Formula	Symmetry	System	Method	Result	experiment
VSrO$_2$H	P4/mmm	-	r2SCAN meta-GGA	a-axis lattice constant 3.946 angstrom; lattice parameter c 3.651 angstrom	a = 3.929, c = 3.657 Å
Bi$_3$La$_4$Te	I4/mmm	Ge replacing Bi (site 1 of 2), 1 out of 12	r2SCAN meta-GGA	a-axis lattice constant 6.598 angstrom; lattice parameter c 13.21 angstrom; mean dopant–neighbour distance over the 6 closest atoms 3.153 angstrom; volume change per atom -0.859 %	-
MgTi2TaO6	R3	-1.6% biaxial strain in the (0001) plane	r2SCAN meta-GGA	a-axis lattice constant 5.079 angstrom; lattice parameter c 14.08 angstrom; density 6.286 g/cm^3; average nearest-neighbour interatomic distance 2.002 angstrom; min. O–1NN distance 1.974 angstrom; longest O–X distance (X = first-shell neighbor) 2.124 angstrom	-
AgAuMg$_2$	P4/mmm	-	r2SCAN meta-GGA	a-axis lattice constant 4.581 angstrom; lattice parameter c 3.371 angstrom; density 8.296 g/cm^3; average nearest-neighbour interatomic distance 2.844 angstrom	-
BaGeAs	P-6m2	-	r2SCAN meta-GGA	a-axis lattice constant 4.588 angstrom; lattice parameter c 4.783 angstrom; density 5.425 g/cm^3; average nearest-neighbour interatomic distance 2.956 angstrom	-
hexagonal SnPt	-	-	r2SCAN meta-GGA	a-axis lattice constant 4.142 angstrom; lattice parameter c 5.465 angstrom; density 12.84 g/cm^3; average nearest-neighbour interatomic distance 2.743 angstrom; average distance from Sn to its 6 nearest neighbors 2.754 angstrom	a = 4.1, c = 5.43 Å (NiAs type, composition may deviate from nominal), density 13.18 g/cm³ (niggliite, nickeline group)
YPS	Pnma	-	r2SCAN meta-GGA	a-axis lattice constant 5.376 angstrom; cell length b 5.335 angstrom; lattice parameter c 16.75 angstrom	-
TaRuAu	I4mm	-	r2SCAN meta-GGA	a-axis lattice constant 3.311 angstrom; lattice parameter c 8.936 angstrom; density 16.24 g/cm^3; average nearest-neighbour interatomic distance 2.699 angstrom; average distance from Ta to its 14 nearest neighbors 2.947 angstrom	-
In$_4$Ga$_3$As$_4$Sb$_3$	R3m	(0001) in-plane biaxial strain of -2%	r2SCAN meta-GGA	a-axis lattice constant 4.244 angstrom; lattice parameter c 74.92 angstrom; density 5.684 g/cm^3; average nearest-neighbour interatomic distance 2.547 angstrom; min. In–1NN distance 2.618 angstrom; longest In–X distance (X = first-shell neighbor) 2.831 angstrom	-
Co$_2$Mn$_2$SiGe	P$\bar{6}$m2	-	DFT (PBEsol)	a-axis lattice constant 3.969 angstrom; lattice parameter c 4.966 angstrom; density 8.052 g/cm^3; average nearest-neighbour interatomic distance 2.340 angstrom; shortest interatomic distance d$_{min}$ 2.291 angstrom	-
TiGeO$_4$	I$\bar{4}$m2	(001) in-plane biaxial strain of -2.4%	DFT (PBEsol)	a-axis lattice constant 3.613 angstrom; lattice parameter c 9.976 angstrom; density 4.706 g/cm^3; average nearest-neighbour interatomic distance 1.878 angstrom; min. Ti–1NN distance 1.893 angstrom; longest Ti–X distance (X = first-shell neighbor) 2.036 angstrom	-
TaTlS$_3$	Pnma	-	optB88-vdW	a-axis lattice constant 9.302 angstrom; cell length b 3.523 angstrom; lattice parameter c 14.398 angstrom	a = 9.228, b = 3.503, c = 14.209 Å (diffraction, on the paper's own axes)